First-principles data

Within r2SCAN, yttrium indium oxide (Y3InO) [Pm-3m] is found to have a S_vib at 50 K of 18.0 J/(mol K), a S_vib at 100 K of 59.5 J/(mol K), a S_vib at 200 K of 125.5 J/(mol K), a S_vib at 298 K of 170.5 J/(mol K), a S_vib at 600 K of 254.0 J/(mol K) and a S_vib at 1000 K of 317.0 J/(mol K).

Within r2SCAN, perovskite SrBiO3 is found to have a S_vib at 50 K of 14.5 J/(mol K), a S_vib at 100 K of 44.5 J/(mol K), a S_vib at 200 K of 98.0 J/(mol K), a S_vib at 298 K of 139.0 J/(mol K), a S_vib at 600 K of 219.5 J/(mol K) and a S_vib at 1000 K of 281.5 J/(mol K).

Within r2SCAN, MgAl2GeN4 [I-42m] is found to have a S_vib at 50 K of 1.6 J/(mol K), a S_vib at 100 K of 12.8 J/(mol K), a S_vib at 200 K of 52.0 J/(mol K), a S_vib at 298 K of 94.4 J/(mol K), a S_vib at 600 K of 202.4 J/(mol K) and a S_vib at 1000 K of 296.8 J/(mol K).

Within r2SCAN+rVV10, Li2C2N8·2H2O [P-1] is found to have a S_vib at 50 K of 16 J/(mol K), a S_vib at 100 K of 54 J/(mol K), a S_vib at 200 K of 133 J/(mol K), a S_vib at 298 K of 205 J/(mol K), a S_vib at 600 K of 389 J/(mol K) and a S_vib at 1000 K of 567 J/(mol K).

cesium iridium oxide (Cs4IrO4) [C2/m] was studied in r2SCAN, where its S_vib at 50 K equals 70.2 J/(mol K), its S_vib at 100 K equals 154.8 J/(mol K), its S_vib at 200 K equals 268.2 J/(mol K), its S_vib at 298 K equals 344.7 J/(mol K), its S_vib at 600 K equals 491.4 J/(mol K) and its S_vib at 1000 K equals 603.0 J/(mol K).

lanthanum scandium germanide (LaScGe) [I4/mmm] was studied in r2SCAN, where its S_vib at 50 K equals 13.2 J/(mol K), its S_vib at 100 K equals 42.6 J/(mol K), its S_vib at 200 K equals 86.4 J/(mol K), its S_vib at 298 K equals 114.6 J/(mol K), its S_vib at 600 K equals 165.9 J/(mol K) and its S_vib at 1000 K equals 204.0 J/(mol K).

iron aluminum boride (FeAl2B2) [P4/mbm] was studied in r2SCAN, where its S_vib at 50 K equals 1.0 J/(mol K), its S_vib at 100 K equals 10.0 J/(mol K), its S_vib at 200 K equals 41.5 J/(mol K), its S_vib at 298 K equals 73.0 J/(mol K), its S_vib at 600 K equals 145.5 J/(mol K) and its S_vib at 1000 K equals 206.0 J/(mol K).

L12 YPd3 [Pm-3m] was studied in r2SCAN, where its S_vib at 50 K equals 17.2 J/(mol K), its S_vib at 100 K equals 58.0 J/(mol K), its S_vib at 200 K equals 117.2 J/(mol K), its S_vib at 298 K equals 154.8 J/(mol K), its S_vib at 600 K equals 223.6 J/(mol K) and its S_vib at 1000 K equals 274.4 J/(mol K).

Within r2SCAN, beta′-MoO3 is found to have a S_vib at 50 K of 4.8 J/(mol K), a S_vib at 100 K of 18.0 J/(mol K), a S_vib at 200 K of 48.4 J/(mol K), a S_vib at 298 K of 74.4 J/(mol K), a S_vib at 600 K of 132.0 J/(mol K) and a S_vib at 1000 K of 179.6 J/(mol K). Experimentally, MoO3 (orthorhombic, Pnma) has a standard entropy of 77.7 J/(mol K) (298 K).

ordered CdSe0.5S0.5 [P-4m2] was studied in r2SCAN+rVV10, where its S_vib at 50 K equals 15.4 J/(mol K), its S_vib at 100 K equals 33.8 J/(mol K), its S_vib at 200 K equals 61.2 J/(mol K), its S_vib at 298 K equals 79.6 J/(mol K), its S_vib at 600 K equals 113.4 J/(mol K) and its S_vib at 1000 K equals 138.6 J/(mol K).

calcium gold fluoride (CaAu2F8) [I422] was studied in r2SCAN, where its S_vib at 50 K equals 35 J/(mol K), its S_vib at 100 K equals 99 J/(mol K), its S_vib at 200 K equals 211 J/(mol K), its S_vib at 298 K equals 297 J/(mol K), its S_vib at 600 K equals 471 J/(mol K) and its S_vib at 1000 K equals 606 J/(mol K).

zinc blende ZnPo was studied in r2SCAN+rVV10, where its S_vib at 50 K equals 19.6 J/(mol K), its S_vib at 100 K equals 42.6 J/(mol K), its S_vib at 200 K equals 73.0 J/(mol K), its S_vib at 298 K equals 92.2 J/(mol K), its S_vib at 600 K equals 126.4 J/(mol K) and its S_vib at 1000 K equals 151.8 J/(mol K).

La2OSe2 [Pnma] was studied in r2SCAN+rVV10, where its S_vib at 50 K equals 22.5 J/(mol K), its S_vib at 100 K equals 65.5 J/(mol K), its S_vib at 200 K equals 132.0 J/(mol K), its S_vib at 298 K equals 177.0 J/(mol K), its S_vib at 600 K equals 261.0 J/(mol K) and its S_vib at 1000 K equals 324.0 J/(mol K).

CsMnF4·2H2O [C2/c] was studied in r2SCAN+U, where its S_vib at 50 K equals 36 J/(mol K), its S_vib at 100 K equals 90 J/(mol K), its S_vib at 200 K equals 182 J/(mol K), its S_vib at 298 K equals 253 J/(mol K), its S_vib at 600 K equals 406 J/(mol K) and its S_vib at 1000 K equals 532 J/(mol K).

niobium oxide (NbO2) [P21/c] was studied in r2SCAN, where its S_vib at 50 K equals 1.5 J/(mol K), its S_vib at 100 K equals 9.0 J/(mol K), its S_vib at 200 K equals 30.0 J/(mol K), its S_vib at 298 K equals 50.1 J/(mol K), its S_vib at 600 K equals 94.8 J/(mol K) and its S_vib at 1000 K equals 131.1 J/(mol K). In experiments on NbO2 (I41/a), the standard entropy is 54.5 J/(mol K) (298 K).

YNi2Al3 [P6/mmm] was studied in r2SCAN, where its S_vib at 50 K equals 7.8 J/(mol K), its S_vib at 100 K equals 40.2 J/(mol K), its S_vib at 200 K equals 108.0 J/(mol K), its S_vib at 298 K equals 159.0 J/(mol K), its S_vib at 600 K equals 257.4 J/(mol K) and its S_vib at 1000 K equals 332.4 J/(mol K).

Within r2SCAN+rVV10, beta-V2O5 is found to have a S_vib at 50 K of 4.9 J/(mol K), a S_vib at 100 K of 23.8 J/(mol K), a S_vib at 200 K of 72.8 J/(mol K), a S_vib at 298 K of 116.9 J/(mol K), a S_vib at 600 K of 216.3 J/(mol K) and a S_vib at 1000 K of 299.6 J/(mol K). In the lab, V2O5 (Pmmn) shows a standard entropy of 131 J/(mol K) (298.15 K, evaluated compilation).

VO2 [Pbca] was studied in r2SCAN+U, where its S_vib at 50 K equals 0.9 J/(mol K), its S_vib at 100 K equals 6.9 J/(mol K), its S_vib at 200 K equals 26.4 J/(mol K), its S_vib at 298 K equals 45.6 J/(mol K), its S_vib at 600 K equals 89.1 J/(mol K) and its S_vib at 1000 K equals 125.4 J/(mol K). In the lab, V2O4 (monoclinic distorted rutile, P21/c) shows a standard entropy of 24.5 cal/(mol K) (298.15 K).

intermetallic Sc6Pd7Al16 [Fm-3m] was studied in r2SCAN, where its S_vib at 50 K equals 52 J/(mol K), its S_vib at 100 K equals 218 J/(mol K), its S_vib at 200 K equals 551 J/(mol K), its S_vib at 298 K equals 800 J/(mol K), its S_vib at 600 K equals 1279 J/(mol K) and its S_vib at 1000 K equals 1641 J/(mol K).

Within r2SCAN+U, SrMgCr(PO4)2 [P-1] is found to have a S_vib at 50 K of 13 J/(mol K), a S_vib at 100 K of 53 J/(mol K), a S_vib at 200 K of 144 J/(mol K), a S_vib at 298 K of 222 J/(mol K), a S_vib at 600 K of 399 J/(mol K) and a S_vib at 1000 K of 551 J/(mol K).

Within r2SCAN, C15 LaIr2 is found to have a S_vib at 50 K of 20.1 J/(mol K), a S_vib at 100 K of 55.2 J/(mol K), a S_vib at 200 K of 101.4 J/(mol K), a S_vib at 298 K of 130.2 J/(mol K), a S_vib at 600 K of 181.8 J/(mol K) and a S_vib at 1000 K of 219.9 J/(mol K).

Zn2VO3(PO4) [Cm] was studied in r2SCAN, where its S_vib at 50 K equals 19 J/(mol K), its S_vib at 100 K equals 59 J/(mol K), its S_vib at 200 K equals 143 J/(mol K), its S_vib at 298 K equals 212 J/(mol K), its S_vib at 600 K equals 367 J/(mol K) and its S_vib at 1000 K equals 497 J/(mol K).

Sr2VO3(PO4) [Cm] was studied in r2SCAN, where its S_vib at 50 K equals 26 J/(mol K), its S_vib at 100 K equals 77 J/(mol K), its S_vib at 200 K equals 167 J/(mol K), its S_vib at 298 K equals 240 J/(mol K), its S_vib at 600 K equals 396 J/(mol K) and its S_vib at 1000 K equals 526 J/(mol K).

cesium titanium bromide (CsTiBr3) [C2/m] was studied in r2SCAN+U+rVV10, where its S_vib at 50 K equals 50.0 J/(mol K), its S_vib at 100 K equals 108.5 J/(mol K), its S_vib at 200 K equals 184.5 J/(mol K), its S_vib at 298 K equals 232.0 J/(mol K), its S_vib at 600 K equals 318.0 J/(mol K) and its S_vib at 1000 K equals 381.5 J/(mol K).

Within r2SCAN+rVV10, copper chromium telluride (Cu2CrTe4) [I-42m] is found to have a S_vib at 50 K of 58.8 J/(mol K), a S_vib at 100 K of 130.9 J/(mol K), a S_vib at 200 K of 231.0 J/(mol K), a S_vib at 298 K of 296.8 J/(mol K), a S_vib at 600 K of 415.8 J/(mol K) and a S_vib at 1000 K of 504.7 J/(mol K).

Within r2SCAN, Ag2Sc2TiS6 [P-31m] is found to have a S_vib at 50 K of 50 J/(mol K), a S_vib at 100 K of 124 J/(mol K), a S_vib at 200 K of 257 J/(mol K), a S_vib at 298 K of 354 J/(mol K), a S_vib at 600 K of 537 J/(mol K) and a S_vib at 1000 K of 674 J/(mol K).

Within r2SCAN, europium germanide (EuGe3) [P63/mmc] is found to have a S_vib at 50 K of 27.2 J/(mol K), a S_vib at 100 K of 72.0 J/(mol K), a S_vib at 200 K of 132.4 J/(mol K), a S_vib at 298 K of 170.8 J/(mol K), a S_vib at 600 K of 239.2 J/(mol K) and a S_vib at 1000 K of 290.0 J/(mol K).

Within r2SCAN, Mn5SiB2 [I4/mcm] is found to have a S_vib at 50 K of 4.0 J/(mol K), a S_vib at 100 K of 26.4 J/(mol K), a S_vib at 200 K of 91.2 J/(mol K), a S_vib at 298 K of 148.8 J/(mol K), a S_vib at 600 K of 271.2 J/(mol K) and a S_vib at 1000 K of 369.6 J/(mol K).

strontium magnesium chromium nitride (SrMg2CrN4) [Pmn21] was studied in r2SCAN, where its S_vib at 50 K equals 8.8 J/(mol K), its S_vib at 100 K equals 32.8 J/(mol K), its S_vib at 200 K equals 89.6 J/(mol K), its S_vib at 298 K equals 140.8 J/(mol K), its S_vib at 600 K equals 256.8 J/(mol K) and its S_vib at 1000 K equals 352.8 J/(mol K).

ThGeO4 [I41/a] was studied in r2SCAN, where its S_vib at 50 K equals 7.8 J/(mol K), its S_vib at 100 K equals 30.0 J/(mol K), its S_vib at 200 K equals 78.0 J/(mol K), its S_vib at 298 K equals 118.8 J/(mol K), its S_vib at 600 K equals 208.2 J/(mol K) and its S_vib at 1000 K equals 280.8 J/(mol K).

Within r2SCAN, intermetallic BaSn3 [P63/mmc] is found to have a S_vib at 50 K of 42.8 J/(mol K), a S_vib at 100 K of 97.2 J/(mol K), a S_vib at 200 K of 162.0 J/(mol K), a S_vib at 298 K of 200.8 J/(mol K), a S_vib at 600 K of 270.0 J/(mol K) and a S_vib at 1000 K of 320.8 J/(mol K). Experimentally, it has a standard entropy of 188 J/(mol K) (298 K).

Within r2SCAN+U, barium indium molybdenum oxide (Ba2InMoO6) [I4/mmm] is found to have a S_vib at 50 K of 20 J/(mol K), a S_vib at 100 K of 73 J/(mol K), a S_vib at 200 K of 173 J/(mol K), a S_vib at 298 K of 250 J/(mol K), a S_vib at 600 K of 407 J/(mol K) and a S_vib at 1000 K of 530 J/(mol K).